crystal	space group	case	method	result	measured
CoFe3	R-3m	-	r²SCAN + spin-orbit coupling	spin magnetisation 2.48 T	CoFe3 (phase not stated): saturation magnetisation 2.504 T (298 K)
Fe3GaAl2	P4/mmm	-2.4% biaxial strain in the (001) plane	PET-OMat-S (machine-learned potential)	lowest optical phonon at the zone centre (negative if imaginary) 125.8 cm⁻¹	-
FrLiLa2O4	Cmcm	-	DFT (r2SCAN)	electron mass (along a) 0.41 m_e; electron mass (along b) 1.2 m_e; electron mass (along c) 1.4 m_e	-
AuGd4LiO8	Cmmm	-	DFT (r2SCAN)	mean electron effective mass 1.40 m_e	-
scheelite-type CaMoO4	I4_1/a	(114) surface	r²SCAN+rVV10	surface energy 0.83 J/m2	-
BaNb2O6	C2/m	-	SOGGA	volume 15.3 Å³/atom	BaNb2O6 (P21/c): volume 13.86 Å³/atom (diffraction)
AsN2V4Zn	P-6m2	-	DFT (r2SCAN)	volume 11.7 Å³/atom	-
InNa4Pu3S8	R-3m	-	DFT (r2SCAN)	site moments (Pu) 4.73 μB	-
Ag2Al2Se3Te	C2	-	r²SCAN+rVV10	bulk modulus 58 GPa	-
Cu2Ga2Sr	P4/nmm	-	DFT (r2SCAN)	elastic constant (C11) 127 GPa; elastic constant (C13) 58.0 GPa; elastic constant (C33) 91.8 GPa; elastic constant (C66) 21.6 GPa	-
KYSSe	R3m	-	DFT (r2SCAN)	lowest optical phonon at the zone centre (negative if imaginary) 105.1 cm⁻¹	-
Ga2Si2O7	C2/m	-3.6% uniaxial strain along [001], other dimensions held	TASK	computed band gap 6.02 eV	-
BiF12MgSb	P1	-	rVV10	shear modulus (Hill average) 16.72 GPa; Young's modulus (Hill average) 40.58 GPa; highest zone-centre vibration of the computed cell 637.4 cm⁻¹; energy of mixing from MgBi2F12 and MgSb2F12 in the P-1 structure 0.557 meV/atom; Poisson's ratio (Hill average) 0.213	-
CuAu-ordered Ga0.5Al0.5As	-	oxygen substitutional on arsenic (O_As)	hybrid DFT (HSE06)	transition level above valence band (+1/-1) 1.17 eV; transition level below conduction band (+1/-1) 0.67 eV	-
ScZrC	P21/c	-	DFT (r2SCAN)	interband ε2 (0.5 eV) 38; interband ε2 (0.75 eV) 24; interband ε2 (1 eV) 26; interband ε2 (1.25 eV) 19; interband ε2 (1.5 eV) 17; interband ε2 (2 eV) 9.1	-
NiRh2Pt	P4mm	-	DFT (r2SCAN)	volume 13.4 Å³/atom	-